1. ThBe2C2 (space group Fddd): PBE V/N 11 Å^3/atom
2. AlPO4 (space group Cmcm): r2SCAN V/N 10 Å^3/atom; vs experimental value: AlPO4 (P3121): volume = 12.89 Å³/atom (diffraction)